DFT results

According to DFT (r2SCAN), PrNbO4 (C2/c, #15) has a modulus of rigidity of 40.7 GPa, a modulus of elasticity of 109 GPa, a Poisson coefficient of 0.34, a mass density of 6.01 g/cm³, a bulk modulus −V(∂P/∂V) of 92.3 GPa and an A^U of 3.9.
At the r²SCAN+U level, MnTaO3F (P-1, #2) shows a modulus of rigidity of 44.9 GPa, a modulus of elasticity of 120 GPa, a Poisson coefficient of 0.34, a mass density of 6.48 g/cm³, a bulk modulus −V(∂P/∂V) of 116 GPa and an A^U of 1.5.
At the r²SCAN+rVV10 level, K11In(PO4)4 (P1) shows a modulus of rigidity of 19 GPa and a modulus of elasticity of 48 GPa.
At the DFT (r2SCAN) level, Zr3GeP (Cmcm) shows a modulus of rigidity of 55.2 GPa, a modulus of elasticity of 144 GPa, a Poisson coefficient of 0.31, a mass density of 6.24 g/cm³, a bulk modulus −V(∂P/∂V) of 122 GPa and an A^U of 1.2.
When Nb2O5 (P2/m) is measured, the shear modulus is 58.5 GPa (polycrystal, 295 K, sonic resonance). When Nb2O5 (phase not stated) is measured, the Young's modulus is 180 GPa (298 K). At the DFT (r2SCAN) level, Nb2O5 (P21/c, #14) shows a modulus of rigidity of 61 GPa and a modulus of elasticity of 159 GPa.
According to DFT (r2SCAN), MnNiIrGa (I-4m2) has a modulus of rigidity of 81.3 GPa, a modulus of elasticity of 215 GPa, a Poisson coefficient of 0.32, a mass density of 12 g/cm³, a bulk modulus −V(∂P/∂V) of 199 GPa and an A^U of 1.2.
Experimentally, Pd9Te4 (P21/c) has a density of 10.25 g/cm³ (telluropalladinite). According to DFT (r2SCAN), telluropalladinite (Pd9Te4) has a modulus of rigidity of 29.2 GPa, a modulus of elasticity of 80.4 GPa, a Poisson coefficient of 0.38, a mass density of 10.3 g/cm³, a bulk modulus −V(∂P/∂V) of 108 GPa and an A^U of 0.37.
At the r²SCAN+rVV10 level, Ge4Se7F2 (C2) shows a modulus of rigidity of 9 GPa and a modulus of elasticity of 24 GPa.
According to DFT (r2SCAN), Y4Rh7Bi6 (Im-3m, #229) has a modulus of rigidity of 49.9 GPa, a modulus of elasticity of 131 GPa, a Poisson coefficient of 0.31, a mass density of 10.9 g/cm³, a bulk modulus −V(∂P/∂V) of 118 GPa and an A^U of 0.01.
According to r²SCAN+rVV10, NaAc5Se8 (I-4) has a modulus of rigidity of 31 GPa and a modulus of elasticity of 78 GPa.
Experiment gives Cr2AlC (P63/mmc) a shear modulus of 105 GPa (polycrystal, ultrasonic speeds of sound) and a Young's modulus of 282 GPa (211 MAX phase). At the DFT-LDA level, Cr2AlC MAX phase (P63/mmc, #194) shows a modulus of rigidity of 153 GPa and a modulus of elasticity of 371 GPa.
According to DFT (r2SCAN), Y5Ir4Pd (P4/mmm) has a modulus of rigidity of 37.9 GPa, a modulus of elasticity of 104 GPa, a Poisson coefficient of 0.37, a mass density of 10.8 g/cm³ and a bulk modulus −V(∂P/∂V) of 128 GPa.
At the r²SCAN+U level, LuCuO3 (Pnma) shows a modulus of rigidity of 88 GPa and a modulus of elasticity of 231 GPa.
According to DFT (r2SCAN), Ta4AsS (P4mm, #99) has a modulus of rigidity of 76 GPa and a modulus of elasticity of 187 GPa.
At the DFT (r2SCAN) level, K6PaO6 (R-3, #148) shows a modulus of rigidity of 16.9 GPa, a modulus of elasticity of 41.7 GPa, a Poisson coefficient of 0.23, a mass density of 3.70 g/cm³, a bulk modulus −V(∂P/∂V) of 21.4 GPa and an A^U of 3.0.
In experiments on LaSe (Fm-3m), the bulk modulus is 74 GPa. At the r²SCAN+rVV10 level, NaCl-type LaSe shows a modulus of rigidity of 34.0 GPa, a modulus of elasticity of 88.9 GPa, a Poisson coefficient of 0.31, a mass density of 6.44 g/cm³, a bulk modulus −V(∂P/∂V) of 76.2 GPa and an A^U of 3.9.
At the DFT (r2SCAN) level, Rb6Co2O7 (P21/c, #14) shows a modulus of rigidity of 17 GPa and a modulus of elasticity of 44 GPa.
At the DFT (PBEsol) level, La3Zr4Ti2N9 (C2/m) shows a modulus of rigidity of 139 GPa and a modulus of elasticity of 342 GPa.
According to r²SCAN+rVV10, C17H12FNO (P-1) has a modulus of rigidity of 5.8 GPa, a modulus of elasticity of 15.0 GPa, a Poisson coefficient of 0.30, a mass density of 1.46 g/cm³, a bulk modulus −V(∂P/∂V) of 11.5 GPa and an A^U of 2.9.
At the DFT (r2SCAN) level, LaPdAl3 (I4mm) shows a modulus of rigidity of 46.8 GPa, a modulus of elasticity of 120 GPa, a Poisson coefficient of 0.28, a mass density of 5.30 g/cm³, a bulk modulus −V(∂P/∂V) of 90.3 GPa and an A^U of 0.14.
According to r²SCAN+rVV10, Sr2TeS (R-3m, #166) has a modulus of rigidity of 28.5 GPa, a modulus of elasticity of 70.4 GPa, a Poisson coefficient of 0.23, a mass density of 4.37 g/cm³, a bulk modulus −V(∂P/∂V) of 44.0 GPa and an A^U of 0.66.
According to DFT (r2SCAN), BaMgGa (P4/nmm, #129) has a modulus of rigidity of 16.9 GPa, a modulus of elasticity of 41.9 GPa, a Poisson coefficient of 0.24, a mass density of 4.18 g/cm³, a bulk modulus −V(∂P/∂V) of 26.1 GPa and an A^U of 0.56.
According to r²SCAN+rVV10, CuTe2I (P21/c, #14) has a modulus of rigidity of 11.6 GPa, a modulus of elasticity of 29.3 GPa, a Poisson coefficient of 0.26, a mass density of 5.90 g/cm³, a bulk modulus −V(∂P/∂V) of 17.9 GPa and an A^U of 2.7.
According to DFT (r2SCAN), Ti3NiPt2GaAl2 (Amm2) has a modulus of rigidity of 69.8 GPa, a modulus of elasticity of 184 GPa, a Poisson coefficient of 0.32, a mass density of 8.83 g/cm³, a bulk modulus −V(∂P/∂V) of 165 GPa and an A^U of 1.3.
At the DFT (r2SCAN) level, B20-type MnGe shows a modulus of rigidity of 58 GPa and a modulus of elasticity of 138 GPa.
According to DFT (r2SCAN), HfZr2Mn8Al (P3m1, #156) has a modulus of rigidity of 71 GPa and a modulus of elasticity of 164 GPa.
According to DFT (r2SCAN), ScHf (P-6m2) has a modulus of rigidity of 51 GPa and a modulus of elasticity of 127 GPa.
At the DFT (r2SCAN) level, Sr3Al2TiO9 (P-3m1, #164) shows a modulus of rigidity of 92.7 GPa, a modulus of elasticity of 236 GPa, a Poisson coefficient of 0.27, a mass density of 4.99 g/cm³, a bulk modulus −V(∂P/∂V) of 173 GPa and an A^U of 0.01.
According to DFT (r2SCAN), Pt2GaSi (P21/m, #11) has a modulus of rigidity of 66.4 GPa, a modulus of elasticity of 176 GPa, a Poisson coefficient of 0.33, a mass density of 13.1 g/cm³, a bulk modulus −V(∂P/∂V) of 167 GPa and an A^U of 1.2.
At the DFT (r2SCAN) level, YPtSn (Pnma, #62) shows a modulus of rigidity of 46.3 GPa, a modulus of elasticity of 123 GPa, a Poisson coefficient of 0.33, a mass density of 10.2 g/cm³, a bulk modulus −V(∂P/∂V) of 117 GPa and an A^U of 0.41.
At the DFT (r2SCAN) level, CsWO2F3 (Imma, #74) shows a modulus of rigidity of 8.3 GPa, a modulus of elasticity of 22.3 GPa, a Poisson coefficient of 0.34, a mass density of 5.19 g/cm³, a bulk modulus −V(∂P/∂V) of 22.1 GPa and an A^U of 4.9.
At the DFT (r2SCAN) level, Gd3Ni6Sn2 (Im-3m, #229) shows a modulus of rigidity of 43 GPa and a modulus of elasticity of 114 GPa.